Calculated properties

Q: What does DFT-r2SCAN give for hexagonal Fe3Al9Si (space group #194)?
A: The energy above hull is 0.0 meV/atom, the cohesive energy is 4.15 eV/atom, the states at Fermi level is 0.41 per eV per atom, the unenhanced Sommerfeld coefficient is 12.5 mJ/(mol K²) and the density is 4.07 g/cm³.

Task: estimate the DFT-r2SCAN result for Mn3Pd4Sn (space group I4/mmm).
Answer: energy above hull 33 meV/atom, cohesive energy 4.17 eV/atom, states at Fermi level 0.31 per eV per atom, unenhanced Sommerfeld coefficient 5.92 mJ/(mol K²), density 9.46 g/cm³ and formation energy with spin-orbit coupling -0.499 eV/atom

Task: estimate the DFT-r2SCAN result for hexagonal Y2ScGa6 (space group #191).
Answer: energy above hull 28 meV/atom, cohesive energy 3.95 eV/atom, states at Fermi level 0.38 per eV per atom, unenhanced Sommerfeld coefficient 8.01 mJ/(mol K²) and density 5.89 g/cm³

Q: What does r²SCAN+rVV10 give for rhombohedral Ca2NiGa (space group #160)?
A: The energy above hull is 48 meV/atom, the cohesive energy is 3.41 eV/atom, the states at Fermi level is 0.79 per eV per atom, the unenhanced Sommerfeld coefficient is 7.40 mJ/(mol K²) and the density is 3.23 g/cm³.

Task: estimate the DFT-r2SCAN result for VNiRhPd (space group I-4m2).
Answer: energy above hull 95 meV/atom, cohesive energy 4.93 eV/atom, states at Fermi level 1.07 per eV per atom, unenhanced Sommerfeld coefficient 10.12 mJ/(mol K²) and density 10.17 g/cm³

Q: What does r²SCAN+rVV10 give for orthorhombic TlCe2Se6 (space group #71)?
A: The energy above hull is 0.0 meV/atom, the cohesive energy is 4.40 eV/atom, the states at Fermi level is 0.57 per eV per atom, the unenhanced Sommerfeld coefficient is 12.06 mJ/(mol K²), the density is 6.25 g/cm³ and the formation energy with spin-orbit coupling is -1.360 eV/atom.

Task: estimate the DFT-r2SCAN result for rhombohedral YMg2Ag4Zn (space group #166).
Answer: energy above hull 105 meV/atom, cohesive energy 2.73 eV/atom, states at Fermi level 0.43 per eV per atom, unenhanced Sommerfeld coefficient 8.16 mJ/(mol K²) and density 6.82 g/cm³

Task: estimate the DFT-r2SCAN result for orthorhombic Pd6Ag5Zn (space group #65).
Answer: energy above hull 38 meV/atom, cohesive energy 3.51 eV/atom, states at Fermi level 0.39 per eV per atom, unenhanced Sommerfeld coefficient 11.0 mJ/(mol K²) and density 10.94 g/cm³

Task: estimate the DFT-r2SCAN result for tetragonal TmRu2Ge2 (space group #139).
Answer: energy above hull 0.0 meV/atom, states at Fermi level 0.43 per eV per atom, unenhanced Sommerfeld coefficient 5.10 mJ/(mol K²) and density 9.90 g/cm³

Task: estimate the DFT-r2SCAN result for HfPd3 (space group R-3m).
Answer: energy above hull 13 meV/atom, cohesive energy 5.53 eV/atom, states at Fermi level 0.27 per eV per atom, unenhanced Sommerfeld coefficient 2.52 mJ/(mol K²), density 13.08 g/cm³ and formation energy with spin-orbit coupling -0.867 eV/atom
When HfPd3 (P63/mmc) is measured, the formation enthalpy is -354 kJ/mol.

Q: What does r²SCAN+U+rVV10 give for monoclinic SrAg2MnBr8 (space group #10)?
A: The energy above hull is 62 meV/atom, the states at Fermi level is 0.41 per eV per atom, the unenhanced Sommerfeld coefficient is 11.6 mJ/(mol K²) and the density is 4.79 g/cm³.

Q: What does DFT-r2SCAN give for Ni6RuPt5 (space group Immm)?
A: The energy above hull is 43 meV/atom, the cohesive energy is 5.29 eV/atom, the states at Fermi level is 1.10 per eV per atom, the unenhanced Sommerfeld coefficient is 31.2 mJ/(mol K²), the density is 15.17 g/cm³ and the formation energy with spin-orbit coupling is -0.065 eV/atom.

Q: What does DFT-r2SCAN give for tetragonal HfMo2Ga2 (space group #127)?
A: The energy above hull is 90 meV/atom, the cohesive energy is 4.95 eV/atom, the states at Fermi level is 0.37 per eV per atom, the unenhanced Sommerfeld coefficient is 4.30 mJ/(mol K²), the density is 10.47 g/cm³ and the formation energy with spin-orbit coupling is -0.294 eV/atom.

Q: What does DFT-r2SCAN give for monoclinic Li2ScIrO6 (space group #14)?
A: The energy above hull is 84 meV/atom, the cohesive energy is 5.01 eV/atom, the states at Fermi level is 0.24 per eV per atom, the unenhanced Sommerfeld coefficient is 5.7 mJ/(mol K²), the density is 5.64 g/cm³ and the formation energy with spin-orbit coupling is -1.884 eV/atom.

Q: What does DFT-r2SCAN give for monoclinic Ca2ZnSn (space group #11)?
A: The energy above hull is 47 meV/atom, the cohesive energy is 2.80 eV/atom, the states at Fermi level is 0.06 per eV per atom, the unenhanced Sommerfeld coefficient is 0.52 mJ/(mol K²), the density is 3.95 g/cm³ and the formation energy with spin-orbit coupling is -0.572 eV/atom.

Q: What does DFT-r2SCAN give for orthorhombic Ca2Cu3Ge5 (space group #72)?
A: The energy above hull is 56 meV/atom, the cohesive energy is 3.86 eV/atom, the states at Fermi level is 0.23 per eV per atom, the unenhanced Sommerfeld coefficient is 5.4 mJ/(mol K²) and the density is 5.88 g/cm³.

Task: estimate the r²SCAN+rVV10 result for orthorhombic BaCaEuSb2 (space group #36).
Answer: energy above hull 15 meV/atom, cohesive energy 3.75 eV/atom, states at Fermi level 0.05 per eV per atom, unenhanced Sommerfeld coefficient 0.55 mJ/(mol K²), density 5.15 g/cm³ and formation energy with spin-orbit coupling -1.265 eV/atom

Task: estimate the DFT-r2SCAN result for tetragonal Nb4NiBi2 (space group #140).
Answer: energy above hull 28 meV/atom, cohesive energy 5.07 eV/atom, states at Fermi level 0.88 per eV per atom, unenhanced Sommerfeld coefficient 14.56 mJ/(mol K²), density 10.12 g/cm³ and formation energy with spin-orbit coupling -0.058 eV/atom

Task: estimate the DFT-r2SCAN result for tetragonal La3Ta2P2N4 (space group #139).
Answer: energy above hull 50 meV/atom, cohesive energy 6.43 eV/atom, states at Fermi level 0.15 per eV per atom, unenhanced Sommerfeld coefficient 4.0 mJ/(mol K²), density 7.80 g/cm³ and formation energy with spin-orbit coupling -1.551 eV/atom

Task: estimate the DFT-r2SCAN result for ZrRh (space group Pnma).
Answer: energy above hull 0.0 meV/atom, cohesive energy 6.44 eV/atom, states at Fermi level 0.41 per eV per atom, unenhanced Sommerfeld coefficient 1.94 mJ/(mol K²) and density 8.91 g/cm³

Task: estimate the DFT-r2SCAN result for orthorhombic Sr3AlSn2 (space group #62).
Answer: energy above hull 51 meV/atom, cohesive energy 3.21 eV/atom, states at Fermi level 0.19 per eV per atom, unenhanced Sommerfeld coefficient 2.70 mJ/(mol K²), density 4.23 g/cm³ and formation energy with spin-orbit coupling -0.632 eV/atom

Task: estimate the DFT-r2SCAN result for MgPd9Al2 (space group P4/mmm).
Answer: energy above hull 37 meV/atom, cohesive energy 4.37 eV/atom, states at Fermi level 0.83 per eV per atom, unenhanced Sommerfeld coefficient 23.4 mJ/(mol K²) and density 9.73 g/cm³

Q: What does r²SCAN+rVV10 give for rhombohedral Hf2AsTe2 (space group #166)?
A: The energy above hull is 0.0 meV/atom, the cohesive energy is 5.35 eV/atom, the states at Fermi level is 0.29 per eV per atom, the unenhanced Sommerfeld coefficient is 3.35 mJ/(mol K²), the density is 8.85 g/cm³ and the formation energy with spin-orbit coupling is -1.061 eV/atom.

Q: What does DFT-r2SCAN give for YMgPt4Ga2 (space group R-3m)?
A: The energy above hull is 91 meV/atom, the cohesive energy is 5.19 eV/atom, the states at Fermi level is 0.42 per eV per atom, the unenhanced Sommerfeld coefficient is 8.00 mJ/(mol K²), the density is 12.61 g/cm³ and the formation energy with spin-orbit coupling is -0.871 eV/atom.

Task: estimate the r²SCAN+rVV10 result for rhombohedral antimony arsenide (SbAs) (space group #160).
Answer: energy above hull 0.0 meV/atom, cohesive energy 2.94 eV/atom, states at Fermi level 0.09 per eV per atom, unenhanced Sommerfeld coefficient 0.42 mJ/(mol K²), density 6.31 g/cm³ and formation energy with spin-orbit coupling -0.009 eV/atom
In the lab, SbAs (allemontite, R-3m) shows a density of 6 g/cm³.

Q: What does DFT-r2SCAN give for tetragonal Fe2BiO (space group #141)?
A: The energy above hull is 403 meV/atom, the cohesive energy is 3.93 eV/atom, the states at Fermi level is 0.45 per eV per atom, the unenhanced Sommerfeld coefficient is 4.28 mJ/(mol K²), the density is 7.88 g/cm³ and the formation energy with spin-orbit coupling is -0.305 eV/atom.

Q: What does DFT-r2SCAN give for KFeUS3 (space group Cmcm)?
A: The energy above hull is 0.0 meV/atom, the cohesive energy is 4.76 eV/atom, the states at Fermi level is 0.33 per eV per atom, the unenhanced Sommerfeld coefficient is 4.68 mJ/(mol K²), the density is 4.93 g/cm³ and the formation energy with spin-orbit coupling is -1.442 eV/atom.

Task: estimate the DFT-r2SCAN result for orthorhombic Sc2Pd4Al3 (space group #64).
Answer: energy above hull 35 meV/atom, cohesive energy 4.81 eV/atom, states at Fermi level 0.50 per eV per atom, unenhanced Sommerfeld coefficient 10.62 mJ/(mol K²) and density 6.65 g/cm³

Task: estimate the DFT-r2SCAN result for monoclinic HfZr4Rh (space group #12).
Answer: energy above hull 68 meV/atom, cohesive energy 6.01 eV/atom, states at Fermi level 0.85 per eV per atom, unenhanced Sommerfeld coefficient 11.94 mJ/(mol K²), density 8.53 g/cm³ and formation energy with spin-orbit coupling -0.251 eV/atom

Task: estimate the DFT-r2SCAN result for hexagonal SrPdPt3B (space group #191).
Answer: energy above hull 0.0 meV/atom, cohesive energy 5.57 eV/atom, states at Fermi level 0.38 per eV per atom, unenhanced Sommerfeld coefficient 5.46 mJ/(mol K²), density 13.09 g/cm³ and formation energy with spin-orbit coupling -0.688 eV/atom

Task: estimate the DFT-r2SCAN result for monoclinic Zr3InN (space group #12).
Answer: energy above hull 66 meV/atom, cohesive energy 5.85 eV/atom, states at Fermi level 0.38 per eV per atom, unenhanced Sommerfeld coefficient 4.50 mJ/(mol K²) and density 7.16 g/cm³

Task: estimate the DFT-r2SCAN result for tetragonal ordered Mg4In2.5Ga0.5 (space group #82).
Answer: energy above hull 103 meV/atom, cohesive energy 2.08 eV/atom, states at Fermi level 0.43 per eV per atom, unenhanced Sommerfeld coefficient 7.14 mJ/(mol K²) and density 4.26 g/cm³